We ran r²SCAN on K2(H6TeO6)(SeO4) in C2/c and found that its effective mass of electrons at an angle of 4° to the crystallographic c axis is 0.67 mₑ, its me* at 4° from the (100) plane normal is 0.72 mₑ and its electron effective mass me* along the b direction is 0.75 mₑ.
When a complex of Zr at the Hf position and Zr at the Hf position in HfO2 (hafnium oxide) in Pca21 is calculated with r²SCAN, the (0/−) level relative to the valence band maximum is 4.66 eV.
When ordered In2Se2.5S0.5 in C2/m is calculated with r2SCAN+rVV10, the C11 is 102 GPa, the C12 is 33.5 GPa, the C13 is 32.3 GPa, the C22 is 115 GPa, the C23 is 23.8 GPa and the C33 is 62.4 GPa.
We ran B3LYP on Ti2GeC MAX phase in P63/mmc and found that its V/N is 13.6 Å³ per atom.
We ran r²SCAN on ordered Zr0.5Ti1.5Pd in P4mm and found that its Vzz at the Zr nucleus is -1.80 ×10²¹ V/m², its EFG asymmetry parameter η at the Zr site is 0.00, its Zr quadrupolar coupling magnitude is 7.66 MHz and its highest Zr NQR frequency is 2.30 MHz.
We ran r2SCAN+rVV10 on Bi(0001) [R-3m] grown on K3Sb(0001) [P63/mmc] (remark: this method failed a lab check: work of separation) and found that its work per unit area to separate the interface into two free surfaces is 0.402 J m⁻².
When ordered Mg0.75Hg0.25S in Cmmm is calculated with HISS, the V/N is 18.4 Å³ per atom.
When the Lu-Pt-Ag compound Lu2PtAg in P4/mmm is calculated with GGA-PBEsol, the lowest ω_opt(Γ) (< 0 if imaginary) is 73.75 cm-1, the phonon-limited basal-plane resistivity at 300 K is 17.19 μΩ·cm, the phonon-limited resistivity along the c axis at 300 K is 18.22 μΩ·cm, the total EPC strength λ is 0.550 and the mean free path le of conduction electrons at 300 K is 5.714 nm.
When Ho2SiO5 (P21/c) is measured, the volume is 12.47 Å³/atom (diffraction). When X1-Ho2SiO5 is calculated with r²SCAN, the V/N is 12.3 Å³ per atom.
When La3Rh7Sn2 in R-3m is calculated with r²SCAN, the D(EF) with spin-orbit interaction is 0.99 per eV per atom.
When BiNiB3O7 in Aem2 (at 600 K) is calculated with r2SCAN+U, the 3rd-order/2nd-order force ratio in percent for thermal displacements with classical statistics is 16, the percentage of the inverse lifetime of heat-carrying phonons due to four-phonon collisions is 9 and the percentage contribution of tunneling to thermal conductivity is 16.
When the Ni-Zn-In compound Ni5Zn4In in P4/mmm is calculated with r²SCAN, the bare intraband plasma frequency ħω_p is 5.44 eV, the minimum principal-axis bare plasma energy ħω_p,min is 5.10 eV, the lowest volume plasmon energy Ep is 13.48 eV, the plasmonic FOM (−Re ε/Im ε) at 633 nm is 0.49, the solar absorptance at zero transmittance is 39 % and the luminous transmittance of a 10 nm thick film is 40 %.
We ran the relaxation of a second structure type (r2SCAN) on NbRhSb (niobium rhodium antimonide) in F-43m and found that its change in DFT band gap on transformation to the ZrBeSi-type structure is 0.00 eV and its volume difference of the ZrBeSi-type polymorph relative to the original structure is -12.4 %.
We ran RPA+ on r2SCAN's orbitals on interstitial Sb (Sb_i) diffusion in bixbyite In2O3 (q = +5) (remark: In r2SCAN a form with the displaced host atom further from the guest, or the host further rearranged, lies up to 1.4 eV below the lowest compact form; this method missed its lab check) and found that its 3D migration barrier is 1.75 eV.
We ran r2SCAN+rVV10 on SrCuTaS4 (strontium copper tantalum sulfide) in P21/m and found that its Cu 3d orbital occupancy per atom is 9.7, its DOS-weighted average of E − E_VBM over occupied Cu 3d states is -1.86 eV, its Ta 5d orbital occupancy per atom is 3.7, its S 3p orbital occupancy per atom is 4.8 and its DOS-weighted average of E − E_VBM over occupied S 3p states is -2.74 eV.
When Sr2CaInN in P4/mmm is calculated with r2SCAN+rVV10, the Ca quadrupolar coupling magnitude is 10.3 MHz, the highest Ca NQR frequency is 2.21 MHz, the Vzz at the In nucleus is 11.9 ×10²¹ V/m², the EFG asymmetry parameter η at the In site is 0.00, the In quadrupolar coupling magnitude is 222 MHz and the highest In NQR frequency is 37.0 MHz.
We ran r2SCAN+rVV10 on amorphous Sb24Ge18S58 (remark: a learned potential made the glass; this method failed its lab check; its conductivities tend to be low) and found that its diffuson thermal conductivity (Allen-Feldman) at 300 K is 0.176 W/m-K and its heat diffusivity at 300 K is 0.129 mm²/s.
When the (0001) surface of V3S4 (vanadium sulfide) in P63/m (outermost layer V3S4, subsurface V3S4) is calculated with r²SCAN, the mean tensile surface stress (τ11 + τ22)/2 is -0.2 N/m.
We ran r2SCAN+rVV10 on TaS2(0001) [P63/mmc] grown on SrCaGe(100) [Pnma] (remark: this method failed a lab check: work of separation) and found that its work per unit area to separate the interface into two free surfaces is 1.86 J m⁻².
When Au2Ge2BiSb in Pm (+0.5% uniaxial strain along [001]) is calculated with GGA-PBEsol, the near-Fermi-level density of states (DOS, window half-width ≈ 0.2 eV) is 0.442 states/eV per atom.
When the Y-Sc-Rh compound Y5Sc4Rh4 in I4/m is calculated with r²SCAN, the volume-normalized absorption cross section of a small nanosphere in water (400–700 nm) is 15 μm²/μm³ and the volume-normalized absorption cross section of a small nanosphere in water (700–1350 nm) is 5.8 μm²/μm³.
We ran r2SCAN+rVV10 with HSE06 band edges on the V3Ge(100) [Pm-3n]/AgYTe2(100) [P-421m] contact (remark: this method failed a lab check: a barrier's change between two metals on one substrate) and found that its Schottky barrier Φn is 0.55 eV and its Schottky barrier Φp is 0.89 eV.
When CB electrons in BaNbO2N in P4mm is calculated with r2SCAN with spin–orbit coupling, the peak τ-scaled power factor σS²/τ at 300 K is 9.4 ×10¹⁰ W/(m K² s), the peak τ-scaled power factor σS²/τ at 600 K is 23 ×10¹⁰ W/(m K² s) and the peak τ-scaled power factor σS²/τ at 900 K is 35 ×10¹⁰ W/(m K² s).
We ran GGA-PBEsol on LiMn2IO6 in R3 (remark: without LO-TO splitting) and found that its ω_max(Γ) is 613 cm-1.
When ordered Hf0.5Zr0.5Ag2 in P4/mmm is calculated with r²SCAN, the logarithmic volume derivative of the magnetic moment is 0.88 and the inverse volume compressibility is 124 GPa.
When AlGeS in R-3m is calculated with r2SCAN+D4, the V/N is 22.2 Å³ per atom.
We ran r2SCAN+rVV10 with HSE06 band edges on Al at the Mg position in SrMg2As2 (strontium magnesium arsenide) in P-3m1 (remark: further charges may be stable) and found that its (+/0) level relative to the valence band maximum is 1.92 eV and its (+/0) level's depth below the conduction band minimum is 0.03 eV.
We ran r2SCAN+rVV10 on a Cu2Al2Te3Se(20-1) slab in C2 and found that its E_surf is 0.58 J m⁻².
When Eu3(BO3)2 in C2/c is calculated with r²SCAN, the C11 is 118 GPa, the C12 is 74.0 GPa, the C13 is 66.6 GPa, the C22 is 206 GPa, the C23 is 75.2 GPa and the C33 is 130 GPa.
When Ag3MgF7 (silver magnesium fluoride) in C2/m is calculated with HSE, the maximum absolute site-projected moment within Ag spheres is 0.60 μ_B and the maximum absolute site-projected moment within F spheres is 0.10 μ_B.
We ran r²SCAN on OsSbS in P21/c and found that its Os 5d orbital occupancy per atom is 7.1, its DOS-weighted average of E − E_VBM over occupied Os 5d states is -2.56 eV, its Sb 5s orbital occupancy per atom is 1.6, its DOS-weighted average of E − E_VBM over occupied Sb 5s states is -9.32 eV, its Sb 5p orbital occupancy per atom is 3.1 and its DOS-weighted average of E − E_VBM over occupied Sb 5p states is -3.37 eV.
When the Ta-Rh-Pt compound TaRh4Pt7 in P-1 is calculated with r²SCAN, the Vzz at the Ta nucleus is 5.28 ×10²¹ V/m², the EFG asymmetry parameter η at the Ta site is 0.06, the Ta quadrupolar coupling magnitude is 405 MHz and the highest Ta NQR frequency is 86.7 MHz.